DFT results

Calculations on cubic Hf3ScN4 in Pm-3m, #221 with DFT (PBEsol) (remark: doubtful) yield a DOS near EF (about ±0.4 eV) of 0.255 states/eV per atom.
With r2SCAN meta-GGA, we obtain for HfNbMo4 in P4/mmm an enthalpy of formation of -0.11 eV per atom.
Calculations on orthorhombic BeCN2 in Cmc2_1, #36 with HSE06 hybrid DFT yield a computed direct band gap of 3.46 eV.
Calculations on orthorhombic Li3BeZn2As3 in Imm2, #44 with r2SCAN meta-GGA yield a V/N of 16.2 Å³/atom.
With DFT (PBE), we obtain for Cs4CrS4 in P-421c a ρ of 3.41 g/cc, an E_compound − E_competing phases of -51 meV atom⁻¹ and an E_coh per atom of 3.15 eV per atom.
Calculations on trigonal Ag2In3 in P-3m1, #164 with MACE-MPA-0 (machine-learned potential) yield an elastic constant C44 of 8.75 GPa, a Poisson's ratio (Hill) of 0.442, a longitudinal wave velocity of the polycrystalline aggregate of 2.601 km s⁻¹, a transverse elastic wave velocity in the polycrystal of 0.841 km s⁻¹ and a Debye temperature from elastic constants of 99.11 K.
With r2SCAN meta-GGA, we obtain for KNO in P21/c a V/N of 15.6 Å³/atom.
Calculations on tetragonal BaCaVO4 in P4/nmm, #129 with r2SCAN+U yield a V/N of 13.7 Å³/atom.
Measurements on GaSb (sphalerite, F-43m) at ambient pressure find a band gap of 0.7 eV. With DFT-LDA, we obtain for gallium(III) antimonide (under an applied pressure of 3 GPa) a computed Eg^dir of 0.490 eV.
Measurements on Fe3Al0.5Si0.5 (alloy) find a saturation moment per atom of 1.38 μB (10 K, spontaneous magnetisation, vibrating sample magnetometer). With r2SCAN meta-GGA, we obtain for Fe6AlSi in P4/mmm a maximum on-site magnetic moment of 2.64 μ_B and a magnetization of 1.44 T.
In the lab, unstrained SrF2 (cubic, Fm-3m) shows a thermal conductivity of 8.3 W/(m K) (single crystal, 300 K). Calculations on cubic strontium difluoride in Fm-3m, #225 ((110) in-plane biaxial strain of -0.75%) with DFT (PBEsol) yield a min. optical phonon freq. at Γ (imag. as negative) of 216.9 cm-1, a lattice thermal conductivity (κxx + κyy + κzz)/3 at 300 K of 9.538 W m-1 K-1 and an isotopically pure lattice thermal conductivity κ_pure at 300 K, averaged over x, y and z of 9.553 W m-1 K-1.
With r2SCAN+U, we obtain for rhombohedral MnTcO3 in R3c, #161 a ρ of 6.03 g/cc and an E_compound − E_competing phases of 3 meV atom⁻¹.
With r2SCAN+D3(BJ), we obtain for a two-dimensional (2D) nanosheet of monoclinic ordered Sb2Se0.5Te2.5 in P2/m, #10 (1 ML) (remark: doubtful) a cleavage energy Ecl of 0.32 J/m2.
With a Pourbaix diagram (r2SCAN, with tabulated energies of ions and oxides), we obtain for orthorhombic platinum digermanide in Pnnm, #58 (pH: 7) an energy above the Pourbaix hull at pH = 7 and E = 1.23 V of 3.63 eV per atom, a fraction of non-O, non-H atoms dissolved or released as gas at pH 7 and 1.23 V of 67 % and a Pilling–Bedworth ratio for the O-containing solids formed at pH 7 and 1.23 V of 0.6.
Experiment gives unstrained ZnS (F-43m) a Young's modulus of 74 GPa (polycrystal, standard CVD) and a Poisson's ratio of 0.28 (Cleartran). Experiment gives unstrained ZnS (sphalerite, F-43m) a shear modulus of 32.3 GPa (isotropic polycrystal average) and a longitudinal speed of sound of 5.31 km/s (mean value for mineral). Calculations on zinc-blende ZnS ([111] axis strained uniaxially by -0.75%) with DFT (PBEsol) yield a GH of 34.51 GPa, a VRH Young's modulus of 90.66 GPa, a strain energy per atom of 0.550 meV atom⁻¹, a Poisson's ratio (Hill) of 0.313 and a longitudinal wave velocity of the polycrystalline aggregate of 5.475 km s⁻¹.
Calculations on a neutral Cl-on-Sn antisite defect in a sheet of CdSnCl6 (supercell of 32 atoms) with DFT (PBE) yield a net μ_spin per cell of 1 μ_B and a largest local magnetic moment (spin contribution) of 0.161 μ_B.
With DFT (PBEsol), we obtain for Cr3Ge in Pm-3n a DOS near EF (about ±0.2 eV) of 0.747 states/eV per atom, a GH of 145.8 GPa, a VRH Young's modulus of 367.2 GPa, an elastic constant C11 of 477.7 GPa, an elastic constant C12 of 143.4 GPa and an elastic constant C44 of 133.0 GPa.
With GFN1-xTB (tight binding), we obtain for rutile ruthenia ([001] axis strained uniaxially by +1%) a strain energy per atom of 0.750 meV atom⁻¹ and a uniaxial normal stress (compression negative) of 2.557 GPa.
With G0W0 from r2SCAN, before the exciton, we obtain for beta-lithium metagallate a one-shot GW bandgap before subtracting the exciton binding energy of 6.20 eV.
As measured, SnSO4 (Pnma) has a density of 4.15 g/cm³. Calculations on monoclinic tin(II) sulfate in C2, #5 with r2SCAN+rVV10 yield a ρ of 4.12 g/cc and an E_coh per atom of 4.49 eV per atom.
When In (I4/mmm) is measured, the volume is 26.14 Å³/atom (diffraction). Calculations on In in Cmce with WC yield a V/N of 28.7 Å³/atom.
With DFT (PBEsol), we obtain for TiTaWAl5 in P4/mmm a V/N of 15.6 Å³/atom.
As measured, CdS (F-43m) has a volume of 24.81 Å³/atom (diffraction). With PET-OMat-S+D3(BJ) (machine-learned potential), we obtain for CdS in P63/mmc a V/N of 20.3 Å³/atom.
With r2SCAN meta-GGA, we obtain for tetragonal RbMgMnSb2 in I-4m2, #119 a total magnetic moment per atom of 0.80 μB/atom.